First-principles data

| Crystal | Space group | System | Functional | Remark | Highest optical phonon frequency at Γ [cm⁻¹] | expt. |
|---|---|---|---|---|---|---|
| Al2Mo2AgCu3 | P4mm, tetragonal | - | PET-OMat-S (machine-learned potential) | without LO-TO splitting | 326 | - |
| Nb2CuSn | P4/mmm, tetragonal | - | SevenNet-l3i5 (machine-learned potential) | without LO-TO splitting | 223 | - |
| akimotoite (MgSiO3) | R-3 | - | DFT-r2SCAN | without LO-TO splitting | 797 | highest zone-centre phonon 802 cm⁻¹ (powder, 293 K, Raman spectroscopy) |
| Ba2FeScO5 | P2_1/m, monoclinic | - | r2SCAN+U | without LO-TO splitting | 734 | - |
| SrCu2O3 | Cmmm, orthorhombic | - | DFT-r2SCAN | without LO-TO splitting | 601 | - |
| Sc3Au2Zn2In2 | Cm, monoclinic | - | SevenNet-0 (machine-learned potential) | without LO-TO splitting | 191 | - |
| AgNiCrF6 | P-31c, trigonal | - | r2SCAN+U | without LO-TO splitting | 581 | - |
| Li2LaGaO4 | I-42m, tetragonal | fixed Li2LaAlO4 cell | DFT-PBEsol | doubtful: two programs disagree under PBEsol; without LO-TO splitting | 624 | - |
| ScHf3Zr2 | P-62m, hexagonal | - | DFT-PBEsol | without LO-TO splitting | 219 | - |
| KBrF4 | I4/mcm, tetragonal | - | DFT-r2SCAN | without LO-TO splitting | 514 | highest zone-centre phonon 530 cm⁻¹ (Raman spectroscopy) |
| Cs3AuGe4 | Pmmn, orthorhombic | - | DFT-r2SCAN | without LO-TO splitting | 265 | - |
| CaSeO3 | P2_1/c, monoclinic | - | DFT-r2SCAN | without LO-TO splitting | 831 | - |
| ordered Ba2Mg0.5Cd0.5 | P4/mmm, tetragonal | - | SevenNet-0 (machine-learned potential) | without LO-TO splitting | 147 | - |
| Ca2Ga2O5 | Ima2, orthorhombic | - | DFT-r2SCAN | without LO-TO splitting | 754 | - |
| TaMnIrAl | F-43m, cubic | uniaxial strain ε = +0.75% along [111] | optPBE-vdW | without LO-TO splitting | 300 | - |
| Pt2AgCu4 | R3m | - | EAM (force field) | without LO-TO splitting | 255 | - |
| Zr2PdNi3Al2 | P3m1, trigonal | - | DFT-PBEsol | without LO-TO splitting | 349 | - |
| Mg2(SO3)(SO4) | P-1, triclinic | - | DFT-r2SCAN | without LO-TO splitting | 1255 | - |
| La2Ni | I4/mcm | - | DFT-PBEsol | without LO-TO splitting | 110 | - |
| Cu2Au2Ag | C2/c, monoclinic | - | PET-OMat-S (machine-learned potential) | without LO-TO splitting | 196 | - |
| TiMoAuAl5 | Pmm2 | - | PET-MAD-S 1.6 (machine-learned potential) | without LO-TO splitting | 379 | - |
| wurtzite GaP | P63mc | at 1.5 GPa | PBEsol+D4 | without LO-TO splitting | 385 | GaP (F-43m) at ambient pressure: highest zone-centre phonon 364.2 cm⁻¹ (far-infrared ellipsometry) |
| BaNb2O6 | C2/m, monoclinic | uniaxial strain ε = -2.4% along [001] | DFT-r2SCAN | without LO-TO splitting | 856 | - |
| SnGe5P6 | Cm | - | r2SCAN+D3(BJ) | without LO-TO splitting | 380 | - |